Simulation summary

Compound & Space group & Functional & Result & experiment \\
\hline
ZrAs & F$\bar{4}$3m & revPBE & V/N 28.1 Å3/atom & ZrAs (P63/mmc): volume 20.16 Å³/atom (diffraction) \\
KSi$_{2}$O$_{4}$Cl & C2/m & r2SCAN+rVV10 & net magnetic moment μ 0.00 μ_B/atom & - \\